The ionization energy of Yb is 6.25 eV. For Ru, the ionization energy is 7.36 eV.